Compound & Symmetry & System & Functional & Average κL at 300 K [W m-1 K-1] & κL (⊥ c, 300 K) [W m-1 K-1] & Lattice contribution to the c-axis thermal conductivity at 300 K [W m-1 K-1] & Average lattice thermal conductivity of the isotopically pure crystal at 300 K [W m-1 K-1] & lab value \\
\hline
cubic cadmium selenide & F4̄3m & +0.8% biaxial strain parallel to (111) & GGA-PBEsol & 8.973 & 9.118 & 8.684 & 9.276 & unstrained CdSe (P63mc): thermal conductivity = 9 W/(m K) (295 K); unstrained CdSe (hexagonal, P63mc): thermal conductivity = 6.9 W/(m K) (single crystal, along c); unstrained CdSe (hexagonal, point group 6mm, P63mc): thermal conductivity = 6.2 W/(m K) (single crystal, in the basal plane, 293 K) \\